We ran r²SCAN, static, by perturbation theory on tetragonal Li<sub>2</sub>BaTiSe<sub>4</sub> (I-42m, No. 121) and found that its powder-averaged static d is 29.28 pm/V and its largest static d for like polarisations is 40.00 pm/V.
We ran r2SCAN meta-GGA on hexagonal Li<sub>5</sub>Sn (P6/mmm, No. 191) and found that its calculated band gap is 0.00 eV.
We ran r2SCAN meta-GGA on cubic YPt (Pm-3m, No. 221) and found that its calculated band gap is 0.00 eV.
We ran PET-MAD-S 1.6+D3(BJ) (machine-learned potential) on a 2D slab of ZrSSe (two layers, parallel, Se over Se) and found that its binding energy of the two layers is 0.344 J/m².
When Ba15SrTi16O48 (Imm2) is calculated with r²SCAN+rVV10, the volume is 12.8 Å³ per atom.
When monoclinic Ge<sub>2</sub>SiO<sub>6</sub> (Cm, No. 8) is calculated with r²SCAN+rVV10, the magnetic moment is 0.00 μB per atom.
When the (001) surface of fcc Ru (9.4 Å film) is calculated with DFT (PBE), the density of states within about 0.2 eV of the Fermi level is 1.503 states/eV per atom.
When trigonal KAl(SeO<sub>4</sub>)<sub>2</sub> (P-3, No. 147) is calculated with r2SCAN meta-GGA (remark: with a line 80% as strong at 330 cm⁻¹), the strongest Raman line between 120 and 400 cm⁻¹ is 361 cm⁻¹.
Experiment gives unstrained SiC (3C, F-43m) a smallest direct gap of 5.8 eV (X5v-X1c critical point transition, assigned with band calculation, reflectivity). We ran GW (G0W0 from PBEsol) on 2H-SiC (+1.6% biaxial strain in the (11-20) plane, other dimensions held) and found that its calculated smallest direct gap is 4.937 eV.
When Pb2CrOsO6 (R-3) is calculated with r²SCAN+rVV10, the calculated least direct gap is 1.37 eV.
We ran DFT (PBE) on orthorhombic GdPd<sub>2</sub>Si (Pnma, No. 62) and found that its density is 9.13 g/cm³, its energy above competing phases is -34 meV/atom, its cohesive energy is 4.87 eV/atom and its states at Fermi level is 0.44 per eV per atom.
We ran r²SCAN+U on tetragonal K<sub>13</sub>Fe<sub>4</sub>O<sub>17</sub> (I4, No. 79) and found that its largest atomic moment is 2.32 μB, its magnetisation is 0.21 T and its lead of parallel spins over the best other order is 1 meV per magnetic atom.
We ran r²SCAN+rVV10 on tetragonal BeGa<sub>2</sub>S<sub>4</sub> (I-4, No. 82) and found that its formation energy is -0.95 eV per atom.
When OsAsTe (P21/c) is calculated with HSE06 hybrid DFT, the calculated band gap is 1.96 eV.
When monoclinic CoFeVO<sub>4</sub> (Cm, No. 8) is calculated with r2SCAN meta-GGA, the density is 5.23 g/cm³ and the cohesive energy is 5.53 eV/atom.
We ran PBE+D3(BJ) on a 2D slab of trigonal TiSSe (P3m1, No. 156) (2 layers) and found that its cleavage energy is 0.57 J/m².
We ran r2SCAN meta-GGA on LiIr2Sn (Fm-3m) and found that its volume is 14.7 Å³ per atom.
We ran revPBE on hexagonal close-packed Lu and found that its density of states within about 0.2 eV of the Fermi level is 1.804 states/eV per atom.
We ran PBE+D3(BJ) on a sheet of SnGeSe4 (P2/m) (1 layer) and found that its cleavage energy is 0.38 J/m².
When orthorhombic GeBr<sub>2</sub> (Pmn2<sub>1</sub>, No. 31) is calculated with r²SCAN+rVV10, the magnetic moment is 0.00 μB per atom.
As measured, K2TiCl6 (Fm-3m) has a formation enthalpy of -1761 kJ/mol (powder, 298.15 K, National Bureau of Standards evaluation of thermochemical measurements). When vacancy-ordered double perovskite K<sub>2</sub>TiCl<sub>6</sub> is calculated with r²SCAN+rVV10, the formation energy is -2.15 eV per atom.
We ran r2SCAN meta-GGA on trigonal Pd<sub>2</sub>In<sub>3</sub> (P-3m1, No. 164) and found that its resistivity times mean free path, ρλ (along c) is 19.57 10⁻¹⁶ Ω m².
When tetragonal Th<sub>2</sub>Hg (I4/mcm, No. 140) is calculated with anisotropic Eliashberg theory in r²SCAN, the superconducting temperature by anisotropic Eliashberg theory in r2SCAN is 1.3 K.
When triclinic Hg<sub>2</sub>TaOF<sub>5</sub> (P1, No. 1) is calculated with r²SCAN+rVV10, the magnetic moment is 0.00 μB per atom.
When beta-tin Ge (I41/amd) is calculated with WC, the density of states within about 0.2 eV of the Fermi level is 0.386 states/eV per atom and the mean Fermi velocity is 13.70 10⁵ m/s.
When PbSnI2 (R-3m) is calculated with r²SCAN+rVV10, the density is 5.01 g/cm³, the energy above competing phases is 384 meV/atom, the cohesive energy is 2.53 eV/atom and the states at Fermi level is 0.07 per eV per atom.
When cubic SrF2 (Fm-3m) (-0.75% biaxial strain in the (110) plane) is calculated with PET-OMAD-S (machine-learned potential), the energy relative to the unstrained cell is 0.708 meV/atom and the mean in-plane stress, positive in tension is -0.972 GPa.
Measurements on Rh (fcc, Fm-3m) find a work function of 4.8 eV (photoelectric). We ran PW91 on the (001) surface of cubic Rh (Fm-3m, No. 225) (7.7 Å film) and found that its work function is 5.15 eV.
When hexagonal W<sub>2</sub>TaC<sub>3</sub> (P-6m2, No. 187) is calculated with DFT (PBEsol), the formation energy is -0.26 eV per atom.
We ran r²SCAN's bands fitted to HSE06's (with spin-orbit coupling) on CaAl2Si2-type BaMg<sub>2</sub>As<sub>2</sub> (temperature: 300, bands: hse06, carriers: electrons, doping: 19) and found that its band gap of the bands used, in HSE06 with spin-orbit coupling is 1.57 eV.
We ran r2SCAN meta-GGA on monoclinic Pb<sub>2</sub>GeSiO<sub>6</sub> (P2<sub>1</sub>/m, No. 11) and found that its density is 6.44 g/cm³, its energy above competing phases is 38 meV/atom and its cohesive energy is 5.09 eV/atom.
When hexagonal AcS<sub>3</sub> (P6<sub>3</sub>/m, No. 176) is calculated with r2SCAN meta-GGA (remark: the magnetic order is undecided), the magnetic moment is 0.25 μB per atom.